r2SCAN meta-GGA gives Zn2B2O5 in #2 an avg. Bader charge (Zn) of 1.42 e, an avg. Bader charge (B) of 2.42 e and an avg. Bader charge (O) of -1.54 e.
r²SCAN+D3(BJ)-ATM gives Mg2ZnCd2S2Te3 in #8 a relative permittivity ε_r (electronic contribution, averaged over directions) of 5.902 and a mean long-wavelength refractive index of 2.429.
HSE06 hybrid DFT gives Ca2SnBr6 in #162 a theoretical bandgap energy of 3.88 eV.
r²SCAN+rVV10 gives SnF2 in C2/m a V/N of 17.3 Å³ per atom. When SnF2 (P212121) is measured, the volume is 18.11 Å³/atom (diffraction).
r2SCAN meta-GGA predicts that the (011) surface of CaNi2O3(O2) in #59 (outermost layer O, subsurface O (out of NiO) and Ca and, on the other side, outermost layer O, subsurface Ni (out of NiO), O and NiO) has a γ_avg of 0.78 J/m², an E_CBM − E_SS (lowest unoccupied surface state) of 0.14 eV and a directionally averaged mean tensile surface stress f of -0.2 N/m.
HSE06 hybrid DFT predicts that Gd on Ge's site in amorphous GeO2 (remark: this method failed its lab check; a learned potential made the glass) has a σ of ε(0/-1) − E_VBM over sites of 0.20 eV.
r²SCAN with HSE06 band edges gives the Ga_Bi defect in Ca2BiGaO6 in #14 (assuming phase equilibrium with the bulk decomposition products) an energy of formation for net charge +3 with the electron chemical potential at the VBM of 0.12 eV, an energy of formation for net charge +2 with the electron chemical potential at the VBM of -0.29 eV, an energy of formation for net charge +1 with the electron chemical potential at the VBM of 0.70 eV, an energy of formation for net charge 0 with the electron chemical potential at the VBM of 2.14 eV, an energy of formation for net charge -1 with the electron chemical potential at the VBM of 3.88 eV and an energy of formation for net charge -2 with the electron chemical potential at the VBM of 5.37 eV.
HSE06 with spin–orbit coupling gives AlAs0.25P0.4375Sb0.3125/Ge on Ge(110) (remark: this method failed a lab check: barrier for electrons) a CBO (Ge − AlAs0.25P0.4375Sb0.3125) of 0.165 eV.
DFT (PBEsol) gives Ti2Si in #129 a room-temperature resistivity of 43.4 μΩ·cm.
r²SCAN+U and HSE06 gives MnSnTeO6 in #150 a vibrational frequency with the highest IR intensity of 462 1/cm, an intensity of the strongest IR band of 993 km/mol, a sum of infrared (IR) band intensities of 6014 km/mol and a highest polar LO phonon frequency of 763 1/cm.
r²SCAN+rVV10 gives C16H12N2S in #2 a ΔE_f of 0.06 eV atom⁻¹.
DFT (PBEsol) gives L21 Co2MnGa a V/N of 11.2 Å³ per atom.
r²SCAN+D3(BJ) predicts that HfSn4S4Se6 in P3m1 (+2% biaxial strain in the (0001) plane, other dimensions held) has a strong-absorption edge at α = 10 × 10⁴ cm⁻¹ of 2.090 eV, a reflectance (589 nm) of 31.71 %, a real refractive index (589 nm) of 3.505, an Im(ñ) at 589 nm of 0.485, a real refractive index (193 nm) of 2.109 and an Im(ñ) at 193 nm of 2.541.
r2SCAN meta-GGA predicts that La2NiIr3Ge4 in #115 has a V/N of 18.5 Å³ per atom.
r2SCAN meta-GGA gives Pd7Al in Fm-3m an elastic modulus c11 of 223 GPa, an elastic modulus c12 of 168 GPa and an elastic modulus c44 of 75.0 GPa.
PET-MAD-S 1.6 (machine-learned potential) predicts that CuPb2As3 in Cc (+3% biaxial strain in the (010) plane, other dimensions held) (remark: without LO-TO splitting) has a top zone-centre optical mode of 211 1/cm.
DFT (PBEsol) gives ZrNbAl4 in #216 (+0.5% isotropic strain within the (001) plane) an average DOS within approximately ±0.2 eV of the Fermi level of 0.387 states/eV per atom, a strain energy per atom of 0.779 meV atom⁻¹ and a half-trace of the in-plane stress tensor (compression negative) of 1.489 GPa.
HLE17 predicts that AgBiP2S6 in #2 (r2SCAN+rVV10 optimized structure) has a theoretical bandgap energy of 1.68 eV. As measured, it has a band gap of 1.7 eV (powder, 295 K, diffuse reflectance).
r2SCAN meta-GGA gives ZrRuB4 in #65 a number of electrons in occupied 4d states per Zr atom of 2.8, an occupied Zr 4d band center relative to the Fermi level of -4.19 eV, a number of electrons in occupied 4d states per Ru atom of 7.1, an occupied Ru 4d band center relative to the Fermi level of -3.78 eV, a number of electrons in occupied 2p states per B atom of 2.5 and an occupied B 2p band center relative to the Fermi level of -5.56 eV.
r2SCAN meta-GGA predicts that La7Pt2S2 in #44 has a spin-orbit-corrected cohesive energy E_coh of 5.17 eV atom⁻¹.
r²SCAN+rVV10 with HSE06 band edges gives a δ-Ni2Si(101)/rhombohedral Bi2Se3(0001) Schottky contact (remark: this method failed a lab check: a barrier's change between two metals on one substrate) an E_F − E_v at the interface of 0.88 eV.
r2SCAN meta-GGA predicts that FeCo14Zn in #38 has an EFG V_zz (Fe) of 2.45 ×10²¹ V/m², an iron electric field gradient (EFG) asymmetry parameter of 0.10, an EFG V_zz (Zn) of 0.64 ×10²¹ V/m², a zinc electric field gradient (EFG) asymmetry parameter of 0.24, a magnitude of e²qQ/h at the Zn site of 1.89 MHz and a highest ν_NQR(Zn) of 0.560 MHz.
r²SCAN+rVV10 gives P6/mmm La10Si8O3(10-10) on Pnma GeSe(100) (remark: this method failed a lab check: work of separation) a separation work of 1.30 J/m².
r2SCAN meta-GGA predicts that SrCd4O5 in #87 has a theoretical bandgap energy of 0.85 eV.
r2SCAN meta-GGA gives a CaAl2As2O7(10-11) slab in #155 (outermost layer half a plane of Ca, subsurface O) an occupied surface-state energy relative to the VBM of 0.50 eV, an E_CBM − E_SS (lowest unoccupied surface state) of 1.04 eV and an isotropic surface stress f (tensile positive) of 2.3 N/m.
HSE06+D3 predicts that a two-dimensional crystal of CdI2-type CaI2 in #164 (2-layer stack) has a cleavage energy E_cl of 0.12 J/m².
SevenNet-0 (machine-learned potential) predicts that Rb2TeO2F4 in #87 has a ΔE_f of -2.07 eV atom⁻¹.
r²SCAN+rVV10 gives HgSbAs in #156 an absorption cross section per particle volume (C_abs/V) for a small sphere immersed in water, 400 to 700 nm of 9.1 μm²/μm³ and an absorption cross section per particle volume (C_abs/V) for a small sphere immersed in water, 700 to 1350 nm of 4.3 μm²/μm³.
r2SCAN meta-GGA predicts that Gd2O2Te in #139 (evaluated at temperature T = 600 K) has a median group velocity of heat-carrying phonons along the direction of highest thermal conductivity of 1.9 km s⁻¹ and a median lifetime of heat-carrying phonons along the direction of highest thermal conductivity of 1.2 ps.
r²SCAN+rVV10 with HSE06 band edges predicts that the V_H defect in C7H10N2 in #14 (on the 4e position, fractional coordinates 0.4, 0.13, 0.51) (remark: further charges may be stable) has an unpaired-spin count for q = 0 of 1 and an unpaired-spin count for q = -1 of 0.00.
r2SCAN meta-GGA gives high-pressure spodumene (LiAlSi2O6) a V/N of 9.7 Å³ per atom. Experiment gives LiAlSi2O6 (C2/c) a volume of 9.74 Å³/atom (diffraction).
r²SCAN with spin–orbit coupling gives TaV4Fe5 in P4/mmm a magnetocrystalline anisotropy constant of -0.56 MJ/m³ and a spin magnetisation of 0.43 T.